First-principles data

Q: What does r2SCAN+D3(BJ) give for TeO2 (Pmc21)?
A: The volume is 15.3 Å³/atom.
Measurements on TeO2 (P41212) find a volume of 14.66 Å³/atom (diffraction).

Task: estimate the r2SCAN+rVV10 result for BaIrAuSb2 (P4/nmm).
Answer: electrons per atom (filled shells, Ba 5p) 6.0, band centre from the Fermi level (filled shells, Ba 5p) -13.36 eV, electrons per atom (filled shells, Ir 5d) 8.3, band centre from the Fermi level (filled shells, Ir 5d) -2.70 eV, electrons per atom (filled shells, Au 5d) 9.7 and band centre from the Fermi level (filled shells, Au 5d) -4.58 eV

Task: estimate the DFT-HSE06 result for Ca2Zn2Sb3 (C2/m).
Answer: calculated band gap 0.49 eV

Q: What does r2SCAN+rVV10 with HSE06 band edges give for Se vacancy in MgGa2Se2S2 (R-3m) (remark: further charges may be stable)?
A: The transition level above valence band (+2/0) is 0.74 eV, the transition level below conduction band (+2/0) is 1.64 eV, the transition level above valence band (0/-1) is 1.82 eV, the transition level below conduction band (0/-1) is 0.56 eV, the transition level above valence band (-1/-2) is 1.94 eV and the transition level below conduction band (-1/-2) is 0.44 eV.